Calculated properties

tetragonal Be1 Cd3 Te4 (space group I-42m) (+1.12% [100]/[001] shear strain) was studied in SCAN+rVV10, where its theoretical electronic band gap equals 1.4 eV.

Within DFT (LDA), trigonal Cu4 Mg1 Pd6 Zn1 (space group P-3m1) (m/n superlattice, m = 1, n = 1) is found to have an average DOS within approximately ±0.4 eV of the Fermi level of 0.271 states/eV per atom.

hexagonal Au3 Pd3 Zn2 (space group P-62m) was studied in DFT-r2SCAN, where its g(EF) equals 0.27 per eV per atom.

Within DFT-r2SCAN, monoclinic Ag1 O8 Sc1 Se2 (space group C2/m) is found to have a silver electric field gradient (Vzz) of -6.58 ×10²¹ V/m², an asymmetry parameter of the electric field gradient at Ag of 0.51, a scandium electric field gradient (Vzz) of -1.67 ×10²¹ V/m², an asymmetry parameter of the electric field gradient at Sc of 0.84, an absolute value of the nuclear quadrupole coupling constant of scandium of 8.86 MHz and a highest NQR transition frequency for Sc of 1.76 MHz.

Within DFT-r2SCAN, rhombohedral B1 O3 Y1 (space group R-3c) (at T = 600 K) is found to have a lattice thermal conductivity along the a axis within a single 100 nm grain of 3.0 W/(m K), a κL along b in a single 100 nm grain of 3.0 W/(m K) and a single-grain lattice thermal conductivity κl (c axis, 100 nm grain) of 2.6 W/(m K).

Within DFT-HSE06, a vacancy on the oxygen sublattice in trigonal Ba1 O6 Pd1 Te1 (space group P312) is found to have a (+2/+1) charge transition level above the VBM of 0.47 eV, a (+2/+1) charge transition level below the CBM of 2.85 eV, a (+1/0) charge transition level above the VBM of 2.01 eV, a (+1/0) charge transition level below the CBM of 1.30 eV, a (0/-1) charge transition level above the VBM of 2.48 eV and a (0/-1) charge transition level below the CBM of 0.84 eV.

tetragonal Gd2 Ge2 In1 (space group P4/mbm) was studied in DFT-r2SCAN, where its average volume per atom equals 23 Å3/atom. Measurements on it find a volume of 22.78 Å³/atom (120 K, diffraction).

Within r²SCAN+rVV10, Pm-3m SrMg(110) on P3121 IrGe4(10-11) is found to have an ideal work of separation (W_sep) of 2.06 J/m², a d_min (film–substrate) of 2.62 Å and a contact potential across the interface of -1.57 eV.

cubic Te1 Zn1 (space group F-43m) was studied in PET-OMAD, harmonic, on a structure that the potential relaxed and DFT didn't (remark: without LO-TO splitting), where its top zone-centre optical mode equals 184 cm^-1. In experiments on it, the highest zone-centre phonon is 177 cm⁻¹ (zinc blende, single crystal, 300 K, off-resonance Raman).

triclinic Mn(H2PO4)2·4H2O (space group P-1) was studied in r²SCAN+U+rVV10, where its electron effective mass m* equals 0.50 m_0.

Te on Al's site in YAlTeO6 (space group P-31c) (in the growth that favours it most) was studied in r²SCAN with HSE06 band edges (remark: further charges may be stable), where its formation energy E_f of the defect with charge +3 for a Fermi level at the top of the valence band equals -5.70 eV, its formation energy E_f of the defect with charge +2 for a Fermi level at the top of the valence band equals -2.78 eV and its formation energy E_f of the defect with charge +1 for a Fermi level at the top of the valence band equals -0.23 eV.

Within DFT-PBEsol, rhombohedral Li2 Rb1 Sb1 (space group R-3m) is found to have an average volume per atom of 29 Å3/atom.

Arsenic-vacancy-assisted migration of arsenic-site selenium in zinc blende GaAs (doubly negative) was studied in DFT-r2SCAN (remark: this method missed its lab check), where its ΔEm for three-dimensional migration equals 3.15 eV.

Within r²SCAN+U, trigonal K3 Ni1 O9 Os2 (space group P-3m1) is found to have a theoretical band gap including spin-orbit coupling of 0.00 eV.

tetragonal Au2 In2 Mg2 Sc1 Zr1 (space group P-4m2) was studied in DFT-PBEsol, where its electrical resistivity at 300 K equals 42 uOhm cm.

YZn2Ge2 (space group P-3m1) was studied in DFT-PBEsol, where its average volume per atom equals 20 Å3/atom.

rhombohedral Au1 S3 Se1 Sn2 (space group R-3m) was studied in r²SCAN+rVV10, where its mean atoms-in-molecules (AIM) charge on Au equals 0.21 e, its mean atoms-in-molecules (AIM) charge on Sn equals 1.44 e, its mean atoms-in-molecules (AIM) charge on Se equals -0.71 e and its mean atoms-in-molecules (AIM) charge on S equals -0.79 e.

Within r²SCAN shifted to the HSE06 gap + spin-orbit coupling, monoclinic Ba2 Bi2 O2 Se3 (space group C2/m) is found to have a n(0) of 3.04, a high-frequency dielectric constant of 9.26, an optical constant n at 589 nm of 3.86, a double refraction at long wavelengths of 1.059, a Δn at 589 nm of 2.128 and an absorption threshold for vertical transitions at α = 1 μm⁻¹ of 1.46 eV.

Within DFT-r2SCAN, hexagonal Ge1 Sc1 Y1 (space group P-62m) is found to have an Y 4d projected DOS at the Fermi level (states/eV per Y atom) of 0.39, a Sc 3d projected DOS at the Fermi level (states/eV per Sc atom) of 0.52, a Ge 4s projected DOS at the Fermi level (states/eV per Ge atom) of 0.007 and a Ge 4p projected DOS at the Fermi level (states/eV per Ge atom) of 0.10.

tetragonal Al1 Co1 Mn1 O4 (space group P4122) was studied in r²SCAN+U, where its maximum phonon frequency equals 733 cm^-1, its highest LO phonon frequency at Γ equals 716 cm^-1, its arithmetic mean of the phonon frequencies equals 402 cm^-1, its first-moment Debye temperature equals 772 K, its largest gap in the phonon spectrum equals 0 cm^-1 and its ZPE equals 74.8 meV/atom.

Within DFT-r2SCAN, tetragonal Ca1 N2 Rh2 Sr1 (space group P-4m2) is found to have a minimum rhodium–nitrogen bond distance d_min of 1.87 Å, a minimum calcium–nitrogen bond distance d_min of 2.54 Å and a minimum strontium–nitrogen bond distance d_min of 2.72 Å.

Within PET-OMat-S (machine-learned potential), orthorhombic Br3 Cl1 Cs2 I2 Pb1 (space group Fmm2) is found to have an average volume per atom of 43 Å3/atom.

Within DFT-r2SCAN, monoclinic F4 Hg1 Rb1 (space group C2/c) is found to have an electron effective mass m* of 40.00 m_0.

Within DFT-PBEsol, Na substituting for Zr in ZrTiAu6 (space group C2/m) (1 in 4) is found to have an average DOS within approximately ±0.4 eV of the Fermi level of 0.604 states/eV per atom.

trigonal Be1 Te2 Zn1 (space group P3m1) was studied in r²SCAN+rVV10, where its electron effective mass m* equals 0.39 m_0.

Within r²SCAN+rVV10, orthorhombic Al2 Cu2 Fe2 Te8 Zn1 (space group Cmm2) is found to have a formation energy per atom of -0.3 eV atom⁻¹.

Within HSE06 + spin-orbit coupling, hexagonal Ca1 Cd1 Ge1 (space group P-62m) is found to have an intrinsic a-axis conductivity per unit relaxation time (σa/τ) at T = 300 K of 8.9 ×10¹⁸ per Ω m s, an intrinsic a-axis conductivity per unit relaxation time (σa/τ) at T = 600 K of 11 ×10¹⁸ per Ω m s, an intrinsic a-axis conductivity per unit relaxation time (σa/τ) at T = 900 K of 15 ×10¹⁸ per Ω m s, an intrinsic electrical conductivity in the c direction divided by the relaxation time at 300 K of 21 ×10¹⁸ per Ω m s, an intrinsic electrical conductivity in the c direction divided by the relaxation time at 600 K of 24 ×10¹⁸ per Ω m s and an intrinsic electrical conductivity in the c direction divided by the relaxation time at 900 K of 29 ×10¹⁸ per Ω m s.

Within DFT-r2SCAN, a neutral vacancy on the copper sublattice (14-fold site) in tetragonal As2 Ca1 Cu6 (space group P4/mmm) (36-atom cell, μi = μi(pure element)) is found to have a ΔEf of 1.0 eV.

Within MN15-L, orthorhombic Cd3 Mg1 O4 (space group Pmmm) ((001) plane strained biaxially by -1.5%) is found to have a theoretical direct band gap of 0.598 eV.

Within DFT-PBEsol, tetragonal Be1 Cd1 Ge2 P4 (space group I-4) is found to have an average volume per atom of 20 Å3/atom.

Within r²SCAN+rVV10 with HSE06 band edges, tin substituting for indium in monoclinic Ag1 In1 S1 Se1 (space group Cc) (optimal growth conditions for forming the defect) (remark: further charges may be stable) is found to have a formation energy E_f of the defect with charge +1 for a Fermi level at the top of the valence band of -0.33 eV and a formation energy E_f of the defect with charge -1 for a Fermi level at the top of the valence band of 2.41 eV.

pyrite-type MgSe2 was studied in r²SCAN+rVV10, where its ρ_calc equals 4.53 g/cm3, its energy above the lowest-energy combination of other phases equals -22 meV/atom and its cohesive energy equals 3.41 eV atom⁻¹.